* Be–O center in Ga17In19N36 (layer thickness 4 nm): HSE06 with charge correction, with the valence edge from PBE+U shifted to HSE06 level above the valence edge 0.1658 eV
* Fe2P (space group P-62m): GGA-PBE bulk modulus 219 GPa; vs experiment: bulk modulus 165 GPa (powder)
* Ca2Ir3Pt6B6 (space group P6/mmm): r²SCAN energy of formation -0.51 eV/atom
* CsKH2F4 (space group I422): r²SCAN density 3.211 g/cm³, mean distance to the nearest neighbour 1.593 Å, lattice constant a 5.924 Å, lattice constant c 7.370 Å, mean distance from K to its 8 nearest neighbours 2.948 Å, mean distance from Cs to its 8 nearest neighbours 2.948 Å
* Sr3FeSbO7 (space group I4mm): r²SCAN+U largest atomic moment 3.86 μB, magnetisation 0.00 T, lead of parallel spins over the best other order -198 meV per magnetic atom
* AlP2 (space group Pa-3): r²SCAN highest vibration at Γ, without the longitudinal shift 503 cm⁻¹, lowest optical vibration 129 cm⁻¹, root-mean-square frequency of the vibrations 287 cm⁻¹
* Pr4Co3O10 (space group I4/mmm): r²SCAN+U density 7.33 g/cm³, energy above competing phases 34 meV/atom, states at Fermi level 0.06 per eV per atom
* GdCo2B6 (space group Immm): r²SCAN net moment 0.00 μB/atom
* La2O2Se (space group P-3m1), uniaxially strained by +2.25% along [0001]: PET-MAD-S 1.6 (machine-learned potential) energy relative to the unstrained cell 3.205 meV/atom, uniaxial stress, positive in tension 2.399 GPa
* MgThS3 (space group Cmcm): GGA-PBEsol net moment 0.00 μB/atom
* BaHgSe2 (space group Amm2), gap: HSE06, wavelength: 589, thickness: 500: r²SCAN+rVV10 with independent particles and HSE06's gap, at long wavelengths long-wave refractive index by independent particles 2.64, long-wave birefringence by independent particles 0.121
* SbOCl (space group P2_1/c): the Bethe-Salpeter equation (on r²SCAN's bands) binding energy of the lowest singlet exciton by the Bethe-Salpeter equation 0.428 eV, height of the first bright exciton above the lowest singlet 0.000 meV, separation of the lowest singlet from the first that isn't dark 0.000 meV, total oscillator strength of the first bright exciton 3.60 per nm³, best-polarised oscillator strength of the first bright exciton 10.8 per nm³
* Sr4IrPt3 (space group Pmma): r²SCAN+rVV10 density 8.65 g/cm³, cohesive energy 4.89 eV/atom, states at Fermi level 0.274 per eV per atom
* ScInAl2N4 (space group P4mm): GGA-PBEsol lowest optical phonon at the zone centre (negative if imaginary) 92.73 cm⁻¹
* Y3PbN (space group Pm-3m): r²SCAN density 7.26 g/cm³, energy above competing phases 60 meV/atom, cohesive energy 5.11 eV/atom, states at Fermi level 0.57 per eV per atom
* La2MgNiO6 (space group C2/m): r²SCAN+U volume 11.4 Å³/atom
* RbAlF4 (space group P-4): GGA-PBE density 2.69 g/cm³, energy above competing phases 22 meV/atom, cohesive energy 4.79 eV/atom
* Sr2ScTaO6 (space group I4/m): GGA-PBE density 6.17 g/cm³, energy above competing phases -53 meV/atom, cohesive energy 6.62 eV/atom
* Li3Br3(ClO2)2 (space group P2): r²SCAN electronic permittivity 3.15
* BaGe2 (space group P6/mmm), (021) facet: r²SCAN+rVV10 (remark: perhaps lowered by a distortion) surface energy 0.57 J/m2
* Rh2Pd4H (space group P-3m1): r²SCAN energy of formation 0.04 eV/atom
* CsLaHg2Cd2 (space group P6_3/mmc): r²SCAN net moment 0.00 μB/atom
* CuBr (space group I4/m): rev-vdW-DF2 volume 27.6 Å³/atom; vs experiment: CuBr (F-43m): volume 23.03 Å³/atom (diffraction)
* VWSi4 (space group P4/mmm): r²SCAN resistivity times mean free path, ρλ (in the basal plane) 16.16 10⁻¹⁶ Ω m², resistivity times mean free path, ρλ (along c) 30.58 10⁻¹⁶ Ω m², Poisson's ratio (Hill average) 0.162, longitudinal speed of sound in a polycrystal 7.834 km/s, transverse speed of sound in a polycrystal 4.977 km/s, elastic Debye temperature 693.2 K
* WSe2, doped with 10^17.1 cm⁻³ As, grown at 600 °C with anion share 1 and 10^−3.5 bar of hydrogen, annealed at 425 °C: VASP (PBEsol) log10 of the holes per cm³ 17.02, supersaturation 0.582 eV
* CuSnO2 (space group P4mm), sheet, 2 layers thick: LDA (remark: doubtful) cleavage energy 0.48 J/m2
* body-centered cubic K, -1.6% biaxial strain parallel to (110): r²SCAN phonon-limited resistivity at 300 K 3.1 μΩ cm; vs experiment: unstrained K (Im-3m): resistivity 6.15 μΩ cm (273 K)
* Si (space group C2/m), +1.6% biaxial strain in the (001) plane, other dimensions held: modified Tersoff (force field) energy relative to the unstrained cell 6.936 meV/atom, mean in-plane stress, positive in tension 3.218 GPa
* gallium-doped germanium grown at 650 °C with a dopant concentration of 10^20.2 cm⁻³: VASP (PBEsol) (remark: an upper limit) log10 of the compensating charge per cm³ 12
* ZrIBr (space group P2_1/m): PBE+D3 volume 28.2 Å³/atom
* Cs2BaMgCl6 (space group Fm-3m): LDA depth of absorption at 30.4 nm by TDDFT 147.8 nm, depth of absorption at 58.4 nm by TDDFT 13.9 nm, reflectance at 30.4 nm by TDDFT 0.35 %, reflectance at 58.4 nm by TDDFT 5.7 %, depth of absorption at 30.4 nm over that at 58.4 nm 10.6
* TlSbS2 (space group Cm): r²SCAN+rVV10 hole mass in the heaviest direction 0.25 mₑ, holes' distance to the next band at their edge 2.24 eV, electrons' least distance to the next band, among the states near their edge 1.21 eV, holes' least distance to the next band, among the states near their edge 2.10 eV, greatest mass of either carrier in any direction 0.25 mₑ